DFT results

1. MnHgS2 (No. 156): SevenNet-0 (machine-learned potential) cell volume per atom 24.6 Å³ per atom
2. Mn3Si4 (No. 139): r2SCAN+SOC magnetocrystalline anisotropy constant 0.12 MJ/m³, spin-only magnetisation 0.13 T
3. CaHfO3 (No. 74): r2SCAN electron polaron coupling constant α 2.80, polaron binding energy E_pol (electron) 189 meV, electron-polaron mass m_pol 1.3 m_e, dimensionless Fröhlich hole–phonon coupling constant 3.48, E_b (hole polaron) 238 meV, effective mass of the hole polaron 2.6 m_e
4. P63/mmc V2AlC(0001) on Fm-3m PbS(100): r2SCAN+rVV10 shortest interfacial contact distance 2.28 Å, dipole-induced potential shift at the interface 0.594 eV
5. Zn2AuInTe4 (No. 31): perturbation theory (r2SCAN) ε_inf specified in the AMSET settings 9.9
6. CdSn4Se5(100) surface (No. 87), 18.6 Å film: r2SCAN CBM depth below vacuum 3.69 eV
7. Sc6RuRh (No. 139): r2SCAN perceptual lightness L* 72, CIELAB red-green coordinate a* 0.00, CIE b* 1, CIE 1976 a,b chroma 1
8. TlCeF6 (No. 225): r2SCAN effective valence band density of states (300 K) 5e+19 cm^-3
9. CsPb2MnBr8 (No. 2): r2SCAN+U+rVV10 site-projected magnetic moment of Mn 4.15 Bohr magnetons
10. PdSiSe3 (No. 12): r2SCAN+rVV10 elastic constant C46 2.9 GPa
11. MnRh2Al3 (No. 123): SevenNet-0 (machine-learned potential) softest optical mode frequency at q = 0 (negative if unstable) 101.4 cm-1
12. AlAs0.4375Sb0.5625/Zn0.625Cd0.125Mg0.25S0.3125Te0.6875 on InAs(110): HSE06+SOC VBM of AlAs0.4375Sb0.5625 relative to Zn0.625Cd0.125Mg0.25S0.3125Te0.6875 0.684 eV, computed energy gap of AlAs0.4375Sb0.5625 1.442 eV, computed energy gap of Zn0.625Cd0.125Mg0.25S0.3125Te0.6875 1.702 eV
13. LaZn4 (No. 63): r2SCAN cell volume per atom 19.4 Å³ per atom [experiment: volume = 20.01 Å³/atom (296 K, diffraction)]
14. Ba3Bi2(PO4)4 (No. 15): r2SCAN enthalpy of formation -2.65 eV per atom
15. BaSb2Xe5F22 (Fmmm), (010) surface, ending in 2 F over 2 F, from the bulk band edges: r2SCAN CBM depth below vacuum 5.12 eV
16. Pu2Br5 (No. 11): r2SCAN+rVV10 μ_0M_s 0.59 T, spin polarization at the Fermi level 100 %
17. BaLaAuS3 (No. 63): r2SCAN+rVV10 occupied Au 5d band center relative to the valence band maximum -3.53 eV, S 3p electron count per atom (filled states) 4.9, occupied S 3p band center relative to the valence band maximum -2.26 eV
18. Zr6Pt7Ga16 (Fm-3m): r2SCAN cell volume per atom 16.6 Å³ per atom
19. Ni2Cu2Al3 (No. 160): r2SCAN near-Fermi-level density of states (DOS, window half-width ≈ 0.2 eV) 0.502 states/eV per atom
20. LiAuP2(010) surface (No. 12), 14.5 Å film: TM (remark: doubtful: it includes the strain energy of another functional's geometry) specific surface energy 0.98 J/m²
21. Ti3MoGe2 (No. 164): PBEsol softest optical mode frequency at q = 0 (negative if unstable) 110.8 cm-1, 300 K lattice-scattering resistivity in the basal plane 86.89 micro-ohm cm, c-axis ρ_e-ph at 300 K 45.77 micro-ohm cm, electron-phonon coupling constant λ 0.715, electron MFP at 300 K 2.251 nm
22. BaSr2CaSb2O (No. 107): r2SCAN+rVV10 and r2SCAN electron polaron coupling constant α 0.939, polaron binding energy E_pol (electron) 23 meV, electron-polaron mass m_pol 0.29 m_e, dimensionless Fröhlich hole–phonon coupling constant 1.27, E_b (hole polaron) 32 meV
23. Ca8Te3SeF8 (No. 12): r2SCAN average nearest-neighbor distance at the 4-coordinate F site 2.344 Å
24. TiPd3In2 (No. 65): r2SCAN ρλ product along the least favorable axis 43.6 ×10⁻¹⁶ Ω m²
25. Sr2Cu2ZnO2S2 (No. 139): HSE06 HSE06 maximum zone-center phonon frequency without the non-analytical term correction 545 cm-1, integrated molar absorption coefficient of the strongest IR line at the HSE06 level 1343 km/mol per formula unit, total IR intensity per unit volume (HSE06) 28.96 km/mol per Å³, HSE06 intensity of the strongest IR band as a share of the total IR intensity 32 %, frequency ω of the mode with the highest IR intensity at the HSE06 level 293 cm-1
26. Cd3PBrI2 (Pm): PBEsol softest optical mode frequency at q = 0 (negative if unstable) 23.63 cm-1
27. V2Cr2C3(001) surface (No. 12), no spin: PBEsol specific surface energy 2.66 J/m²
28. CsPrS2 (R-3m), holes: HSE06 Seebeck coefficient α for a doping density of 1e+18/cm³ at 600 K 719 μV/K, Seebeck coefficient α for a doping density of 1e+19/cm³ at 600 K 521 μV/K, Seebeck coefficient α for a doping density of 1e+20/cm³ at 600 K 328 μV/K, Seebeck coefficient α for a doping density of 1e+21/cm³ at 600 K 165 μV/K
29. ScNiSi on AlGaN2(0001): r2SCAN with HSE06 band edges (remark: this method failed its lab check) Φ_Bn 1.50 eV, Φ_Bp 2.68 eV
30. Bi3AlS6 (No. 36): r2SCAN+rVV10 E_hull 36 meV atom⁻¹, crystal binding energy relative to isolated atoms 3.60 eV per atom, crystal density 5.77 g/cm^3, energy of formation including the spin-orbit interaction -0.515 eV per atom
31. Ti2Mn2RhIrSi2 (No. 115): r2SCAN dE_g/dP -5.3 meV/GPa, computed hydrostatic deformation potential of the gap (dE_g/dlnV) 1.31 eV, computed hydrostatic deformation potential of the lowest direct gap (dE/d ln V) 1.31 eV, bulk modulus −V(∂P/∂V) 249 GPa
32. Ge2SeTe (No. 123): PBEsol enthalpy of formation -0.13 eV per atom